Computed values

When PdPtF6 [P2_1/c] is calculated with r²SCAN, the conduction-band effective mass is 3.00 m0.
When DyP5 [P2_1/m] (calculated at 300 K) is calculated with r²SCAN, the phonon thermal conductivity along the a axis is 6.2 W m⁻¹ K⁻¹, the b-axis lattice thermal conductivity is 9.0 W m⁻¹ K⁻¹ and the κL along c is 7.9 W m⁻¹ K⁻¹.
We ran r²SCAN on Sc2MgZn16 [R3m] and found that its reflectance at 450 nm is 65 %, its reflectance at 550 nm is 60 %, its reflectance at 633 nm is 58 % and its reflectance at 650 nm is 58 %.
We ran r²SCAN shifted to the HSE06 gap on KNiIO6 [P312] and found that its n(E ⊥ c) at 589 nm is 2.30 and its c-axis refractive index at 589 nm is 1.93.
When BaGa2As2O7 [R32] is calculated with r²SCAN, the magnitude of the Ga quadrupole coupling constant is 17.1 MHz, the highest Ga NQR frequency is 8.57 MHz, the main component Vzz of the EFG tensor at As is -25.8 ×10²¹ V/m², the As quadrupolar asymmetry parameter ηQ is 0.00, the magnitude of the As quadrupole coupling constant is 194 MHz and the highest As NQR frequency is 97.0 MHz.
When rock-salt GaP is calculated with r²SCAN (remark: without LO-TO splitting), the highest phonon wavenumber at q = 0 (without LO–TO splitting) is 128 1/cm. Experiment gives GaP (zincblende, F-43m) a highest zone-centre phonon of 365 cm⁻¹ (quoted experimental phonon frequency).
When Na2TlPuBr6 [R3] is calculated with HSE06, the calculated Eg is 3.30 eV.
When alpha-Li2IrO3 [C2/m] is calculated with vdW-DF2, the lattice parameter a is 5.451 Å, the unit cell dimension b is 8.660 Å, the unit cell dimension c is 5.328 Å and the crystallographic angle β is 111.50 °. As measured, Li2IrO3 (C2/m) has a = 5.17, b = 8.937, c = 5.123 Å (powder XRD, on the paper's own axes).
We ran HSE06 on Ca3PtP2 [Pnma] and found that its calculated Eg is 0.43 eV.
When C2/m Y2Si2O7(110) on R-3m Ba2NF(0001) is calculated with r²SCAN+rVV10 with HSE06 band edges, the hole barrier from the film into the substrate is -3.99 eV and the electron barrier from the substrate into the film is 0.78 eV.
When YRhAl [Pnma] is calculated with r²SCAN, the median phonon energy weighted by contribution to the resistivity at 77 K is 12 meV.
When MoPd12Al3 [P4/mmm] is calculated with r²SCAN, the bulk resistivity times mean free path along the axis where the product is largest is 32.2 ×10⁻¹⁶ Ω m² and the spin polarization of the current is 1 %.
We ran r²SCAN on SmAlO3 [Pnma] (calculated at 600 K) and found that its κL is 4.6 W m⁻¹ K⁻¹, its κ_lat without phonon-isotope scattering is 4.6 W m⁻¹ K⁻¹, its lattice thermal conductivity κL for 100 nm grains is 3.7 W m⁻¹ K⁻¹, its phonon thermal diffusivity is 1.3 mm²/s, its isochoric volumetric heat capacity is 3.64 MJ/(m³ K) and its anharmonic linewidth/frequency (heat-capacity-weighted, %) is 4.2.
We ran r²SCAN on ordered CdTe0.875Se0.125 [F-43m] and found that its r2SCAN electron-phonon coupling constant λ at a doping of 0.1 holes per atom is 0.26, its logarithmic average phonon frequency ω_log at 0.1 holes per atom in r2SCAN is 5.5 meV, its r2SCAN superconducting transition temperature from anisotropic theory with 0.1 holes per atom is 0.0 K and its superconducting critical temperature Tc at a hole concentration of 0.1 per atom in r2SCAN is 0.0 K.
When verbeekite (PdSe2) is calculated with r²SCAN, the shear modulus μ is 31.5 GPa, the modulus of elasticity is 78.9 GPa, the transverse contraction ratio is 0.25, the density is 6.96 g/cm3, the bulk modulus is 48.8 GPa and the A^U is 1.6. When PdSe2 (distorted pyrite-type orthorhombic, Pbca) is measured, the density is 6.77 g/cm³.
We ran r²SCAN on SrY2GeN4 [Cmcm] and found that its me* along a is 0.23 m0, its effective electron mass in the b direction is 0.59 m0 and its me*[001] is 1.1 m0.
When Zr2CN [R-3m] is calculated with r²SCAN, the phonon-limited resistivity along the most conductive direction at 300 K is 12.59 μΩ·cm.
We ran r²SCAN on Ag3TeSe4 [Imma] and found that its density is 7.222 g/cm3, its avg. NN distance rNN is 2.798 Å, its lattice parameter a is 7.933 Å, its unit cell dimension b is 11.22 Å and its unit cell dimension c is 7.929 Å.
When CoAuIn3 [P3m1] is calculated with PBEsol, the lowest zone-center optical phonon frequency (negative if imaginary) is 70.80 1/cm, the phonon-limited basal-plane resistivity at 300 K is 9.649 μΩ·cm, the phonon-limited resistivity along the c axis at 300 K is 19.91 μΩ·cm, the λe-ph is 0.158 and the mean free path of electrons at 300 K is 17.06 nm.
We ran r²SCAN+U on TmFeO3 [Pnma] and found that its enthalpy of formation is -2.93 eV/atom.
We ran r²SCAN on a (210) slab of BeSnAs2 [Pna2_1] (remark: may be polar) and found that its surface energy γ is 0.78 J m-2.
When neutral V_N (site 3 of 7) in Ga6AlN7 [Cm] (supercell of 28 atoms) is calculated with HSE06 (remark: doubtful), the calculated largest gap near EF is 2.481 eV, the M_tot per cell is 0.000 μB and the maximum local spin moment is 0.000 μB.
We ran HSE06 on A15 Nb3Te and found that its enthalpy of formation is -0.32 eV/atom.
When C7H7LiO4 [P2_1/c] is calculated with HSE06, the calculated Eg^dir is 4.26 eV and the calculated Eg^SOC is 4.26 eV.